Formula & Space group & Case & Method & Remark & Result & expt. \\
\hline
Cu1 Ru1 W2 & I4/mmm, no. 139 & - & r2SCAN meta-GGA & - & lowest zone-centre optic mode frequency (negative when imaginary) 35.91 cm-1 & - \\
P1 S1 Sn2 & P4/mmm, no. 123 & - & r2SCAN meta-GGA & - & calculated density 5.50 g/cm^3; crystal binding energy relative to isolated atoms 3.38 eV per atom; DOS at the Fermi level 0.37 per eV per atom & - \\
FeTiO3 (iron(II) titanate) & P1, no. 1 & - & r2SCAN+U & - & largest atomic magnetic moment 3.83 μB; volume magnetization μ0M 0.00 T; ferromagnetic stabilization energy relative to the lowest competing magnetic order -46 meV per magnetic atom & FeTiO3 (ilmenite, R-3): ordered moment 4 μB (for Fe) \\
Al1 Cu2 Ru1 & P-3m1, no. 164 & - & r2SCAN meta-GGA & - & lowest zone-centre optic mode frequency (negative when imaginary) 93.76 cm-1 & - \\
Bi1 Cl2 K1 O1 & Cmcm, no. 63 & - & r2SCAN meta-GGA & - & total magnetic moment per atom 0.00 Bohr magnetons per atom & - \\
Al1 Rb1 Si1 & P6_3/mmc, no. 194 & - & r2SCAN+rVV10 & - & formation energy per atom -0.08 eV per atom & - \\
Ga1 In1 P2 & P3m1, no. 156 & - & GW (G₀W₀@PBE) & - & computed energy gap 1.27 eV & Ga0.5In0.5P (alloy, F-43m): band gap 1.9 eV (298 K, direct, random alloy (disordered Ga/In)) \\
layered lithium cobalt oxide & R-3m, no. 166 & - & DFT (PBEsol) & - & lowest zone-centre optic mode frequency (negative when imaginary) 241.9 cm-1; average κL at room temperature 28.29 W/(m·K); κL (⊥ c, 300 K) 38.64 W/(m·K); lattice thermal conductivity κL along c at room temperature 7.601 W/(m·K); mean phonon thermal conductivity κph at room temperature, excluding phonon-isotope scattering 28.77 W/(m·K) & thermal conductivity 4 W/(m K) (polycrystal, 280 K, steady-state) \\
WC-type molybdenum phosphide & - & -1% uniaxial strain along [11-20] & DFT (PBEsol) & - & lowest zone-centre optic mode frequency (negative when imaginary) 412.5 cm-1; EPC constant λ 0.267; mean free path of electrons at room temperature 11.35 nm & - \\
GaBPSb & P3m1 & - & DFT (PBEsol) & doubtful & static k value 12.2 & - \\
O2 Ra1 Rb2 & P-3m1, no. 164 & - & r2SCAN+rVV10 & - & formation energy per atom -1.68 eV per atom & - \\
AuF3 (gold(III) fluoride) & Cmcm, no. 63 & - & r2SCAN+rVV10 & - & cell volume per atom 18.3 Å3/atom & - \\
Ca2Pd2H & P4/mmm & - & DFT (PBEsol) & - & phonon-limited resistivity along the most conductive direction at room temperature 10.97 μΩ-cm; electrical resistivity anisotropy ratio (max/min) 1.46; phonon-limited electrical resistivity at 77 K from the Ziman formula 3.02 μΩ-cm; relative temperature coefficient of the electron-phonon resistivity, d(ln ρ)/dT, at room temperature 0.37 % per K; Drude relaxation time at room temperature 12.8 fs; plasma frequency (PBEsol) 5.25 eV & - \\
C4 Si3 Ti1 & P-4m2, no. 115 & -2% biaxial strain in the (001) plane & PBEsol on HSE06 bands with spin–orbit coupling & - & isotropically averaged electron mobility μe at room temperature 50.62 cm²/Vs; average electron mobility μe parallel to the strain plane at room temperature 41.80 cm²/Vs; hole mobility μh at room temperature (averaged over directions) 280.5 cm²/Vs; average hole mobility in the strained plane at room temperature 251.1 cm²/Vs; component of the hole mobility tensor normal to the strained plane at room temperature 339.2 cm²/Vs & - \\
Ba1 Rh2 Sb2 & I4/mmm, no. 139 & - & r2SCAN meta-GGA & - & cell volume per atom 25.0 Å3/atom & - \\
Pb2ZnF6 & Fmm2 & - & HSE06 hybrid DFT & - & cell volume per atom 14.8 Å3/atom & - \\
Hg1 Pb1 Se4 Si1 & I-4, no. 82 & - & r2SCAN with spin-orbit coupling & - & r²SCAN spin-splitting energy ΔE at the VBM 8 meV; Rashba parameter at the VBM (r2SCAN) 0.28 eV Å; fraction of the valence-band-edge spin texture along a single axis (r2SCAN) 50 %; r2SCAN spin splitting at the conduction band minimum 575 meV; αR (CBM, r2SCAN) 2.08 eV Å & - \\
SrPb2I6 & P321 & - & r2SCAN+rVV10 & - & total magnetic moment per atom 0.00 Bohr magnetons per atom & - \\
CsBiBr4 & P4/nbm & - & r2SCAN+rVV10 & - & calculated density 5.33 g/cm^3; energy relative to the most stable decomposition products 151 meV/atom; crystal binding energy relative to isolated atoms 2.68 eV per atom & - \\
H6 Mn2 Y1 & F-43m, no. 216 & - & r2SCAN meta-GGA & - & calculated density 4.63 g/cm^3; energy relative to the most stable decomposition products -38 meV/atom; crystal binding energy relative to isolated atoms 3.11 eV per atom & - \\
Al2 Ga1 N3 & Immm, no. 71 & - & r2SCAN meta-GGA & - & lowest zone-centre optic mode frequency (negative when imaginary) 204.2 cm-1 & - \\
Li2GeS3 & Cc & - & r2SCAN meta-GGA & - & total magnetic moment per atom 0.00 Bohr magnetons per atom & - \\
Al1 Ga1 N2 & P4/mmm, no. 123 & +2.4% biaxial strain in the (001) plane & DFT (PBEsol) & - & computed energy gap 0.97 eV & - \\
Al3PAs2 & P3m1 & +2% biaxial strain in the (10-10) plane & GW (G₀W₀@PBE) & - & computed energy gap 1.75 eV & - \\